First-principles data

Task: estimate the r2SCAN result for CaLa4N4 in I4/m.
Answer: 5d-projected electron count per La site in the occupied bands 1.6, lanthanum 5d band centre (filled states only, Fermi level at zero) -2.59 eV, 4f-projected electron count per La site in the occupied bands 0.2, lanthanum 4f band centre (filled states only, Fermi level at zero) -2.43 eV, 2p-projected electron count per N site in the occupied bands 4.1 and nitrogen 2p band centre (filled states only, Fermi level at zero) -2.68 eV

Task: estimate the r²SCAN+U result for nickel fluosilicate in P-31c.
Answer: 3d-projected electron count per Ni site in the occupied bands 8.1, occupied Ni 3d band centre relative to the VBM -1.41 eV, 3p-projected electron count per Si site in the occupied bands 0.6, occupied Si 3p band centre relative to the VBM -5.20 eV, 2p-projected electron count per F site in the occupied bands 5.7 and occupied F 2p band centre relative to the VBM -2.91 eV

Task: estimate the r2SCAN result for La5AsS4 in I4/mmm.
Answer: mass per unit volume 5.65 g cm⁻³, energy above the convex hull of competing phases 8 meV atom⁻¹, cohesive energy per atom 5.75 eV/atom and DOS(EF) 0.47 per eV per atom

Q: What does r2SCAN give for LaPt2Si2 in P2_1/c?
A: The theoretical band gap in the presence of spin-orbit coupling is 0.00 eV.
When LaPt2Si2 (P4/nmm) is measured, the band gap is 0 eV (a metal, no gap).

Q: What does r2SCAN give for Ag3TaS4 in Pmn2_1?
A: The average on-site force constant of Ag is 43 N/m, the average on-site force constant of Ta is 393 N/m and the average on-site force constant of S is 143 N/m.

Task: estimate the r²SCAN+rVV10 result for CsMgPuTe3 in Cmcm.
Answer: electron effective mass along the c axis 2.3 m_e and electron effective mass me* along the a direction 5.8 m_e

Q: What does r2SCAN give for GaCrS3 in Pnma (at 300 K)?
A: The cubic-to-harmonic force ratio in percent at classical thermal displacements is 16, the percent of heat-carrying phonon scattering due to four-phonon processes is 5 and the coherences' conductivity κC as a percentage of total lattice thermal conductivity is 1.

Q: What does r2SCAN give for Ba3Pd7Al2 in R-3m?
A: The mean Bader effective charge QB of Ba is 1.18 e, the mean Bader effective charge QB of Pd is -1.00 e and the mean Bader effective charge QB of Al is 1.71 e.

Q: What does HSE06 + spin-orbit coupling give for the Si0.15625Ge0.8125Sn0.03125/Ge heterojunction grown on Ge(001)?
A: The CBM of Ge relative to Si0.15625Ge0.8125Sn0.03125 is -0.014 eV, the VBM of Si0.15625Ge0.8125Sn0.03125 relative to Ge is -0.080 eV, the theoretical bandgap of Si0.15625Ge0.8125Sn0.03125 is 0.811 eV and the theoretical bandgap of Ge is 0.716 eV.

Task: estimate the r²SCAN shifted to the HSE06 gap result for K3LiCu2F9 in P-3m1.
Answer: ordinary refractive index at 589 nm 2.01 and refractive index for 589 nm light polarised parallel to the c-axis 1.87

Task: estimate the r2SCAN result for BaLa2In2S7 in Pbam.
Answer: αe 1.36, electron polaron binding energy 38 meV, electron effective mass including polaronic renormalisation 0.34 m_e, hole polaron coupling constant (Froehlich alpha) 2.23, polaron binding energy Ep (holes) 64 meV and effective mass of the hole polaron 1.1 m_e

Task: estimate the r²SCAN+rVV10 result for CsRbEu2Bi2 in P4mm.
Answer: effective density of states in the valence band at 300 K 5.5e+21 cm^-3, separation of the two highest valence bands in the VBM spin channel 0.00 eV and energy offset to the valence-band maximum of the other spin channel 0.94 eV

Task: estimate the PBEsol result for SbGa3P4 in P3m1 (remark: without LO-TO splitting).
Answer: maximum zone-center phonon frequency (no LO-TO splitting) 364 cm^-1

Task: estimate the r2SCAN result for a (111)-oriented surface of Sr3TiO5 in I4/mcm (terminated by half a plane of Sr2Ti2 over SrO3, from the bulk band edges).
Answer: valence band maximum below the vacuum level 2.91 eV

Task: estimate the r²SCAN + spin-orbit coupling result for ScSe2 in C2/m (remark: The undoped crystal's own electrons and holes change the coefficient by 10 μV/K or more up to 10¹⁹ per cm³ at 600 K and up to 10¹⁹ at 900 K, and the second set's often at heavier doping and lower temperature too. Those values hang on the gap, and on giving electrons and holes the same relaxation time. r2SCAN usually makes a gap too narrow. HSE06 gives these bands a gap of 0.87 eV).
Answer: ratio of electrical conductivity to relaxation time along the highest-conductivity axis at 300 K without doping 0.0017 ×10¹⁸ per Ω m s, ratio of electrical conductivity to relaxation time along the highest-conductivity axis at 600 K without doping 0.19 ×10¹⁸ per Ω m s, ratio of electrical conductivity to relaxation time along the highest-conductivity axis at 900 K without doping 1.1 ×10¹⁸ per Ω m s, second-largest principal value of intrinsic σ/τ at 300 K 0.0015 ×10¹⁸ per Ω m s, second-largest principal value of intrinsic σ/τ at 600 K 0.18 ×10¹⁸ per Ω m s and second-largest principal value of intrinsic σ/τ at 900 K 1.1 ×10¹⁸ per Ω m s

Task: estimate the r2SCAN result for HfMn2Pt9 in P4/mmm.
Answer: volume magnetization μ0M 0.59 T and electron spin polarisation at εF 25 %

Q: What does r2SCAN give for CaAg2Au9 in R-3m?
A: The CIELAB lightness L* is 83, the colour parameter a* is 3, the b* coordinate in CIELAB colour space is 12 and the CIELAB chroma C* is 12.

Q: What does r2SCAN give for La6CoZn2 in P-62m?
A: The maximum ρλ over the transport axes is 32.2 ×10⁻¹⁶ Ω m².

Task: estimate the HSE06 result for a Zr antisite on the Hf site in ordered Hf0.25Zr0.75O2 in I-42m.
Answer: (+2/0) transition level above the valence band 1.29 eV and (+2/0) transition level below the conduction band 4.55 eV

Q: What does r2SCAN give for Nb3Ni2Si in Fd-3m?
A: The mean Bader effective charge QB of Nb is 0.65 e, the mean Bader effective charge QB of Ni is -0.78 e and the mean Bader effective charge QB of Si is -0.39 e.

Task: estimate the r2SCAN result for S_i diffusion in θ-aluminium oxide (q=0).
Answer: E_mig along [0 1 0] 0.08 eV, upper-bound estimate of the (2 0 -1) in-plane migration energy barrier 2.51 eV and upper limit on E_mig for 3D diffusion 3.01 eV

Q: What does r2SCAN give for ordered Sn0.25Ge0.25Si0.5 in Pna2_1?
A: The magnetic moment per atom is 0.00 μ_B/atom.

Task: estimate the r²SCAN and r²SCAN+rVV10 result for AgInAl4Te8 in C2.
Answer: electronic part of the relative permittivity (εel) 7.79, ionic dielectric constant 2.39, refractive index 2.79, birefringence Δn 0.024, below-bandgap Fresnel reflectance 0.223 and electronic dipole polarizability 74.0 Å³ per formula unit

Q: What does r2SCAN give for ZnAlAsS in R3m?
A: The phonon thermal conductivity κph in the direction where it is highest, from the Boltzmann equation with r2SCAN at 300 K is 17.58 W/m-K.